Calculated properties

Task: estimate the r2SCAN+U result for CaMg30O32Ti (P4/mmm).
Answer: volume per atom 9.5 Å³ per atom

Task: estimate the DFT (r2SCAN) result for YCuSn (P4/nmm).
Answer: volume per atom 22.0 Å³ per atom

Task: estimate the MACE-MPA-0 (machine-learned potential) result for Ge9Pb (I-4m2).
Answer: volume per atom 25.0 Å³ per atom

Task: estimate the DFT-PBEsol result for silver thioarsenate (Pmn2_1) (under 0.5 GPa pressure).
Answer: volume per atom 21.6 Å³ per atom
Measurements on Ag3AsS4 (Pmn21) at ambient pressure find a volume of 22.33 Å³/atom (diffraction).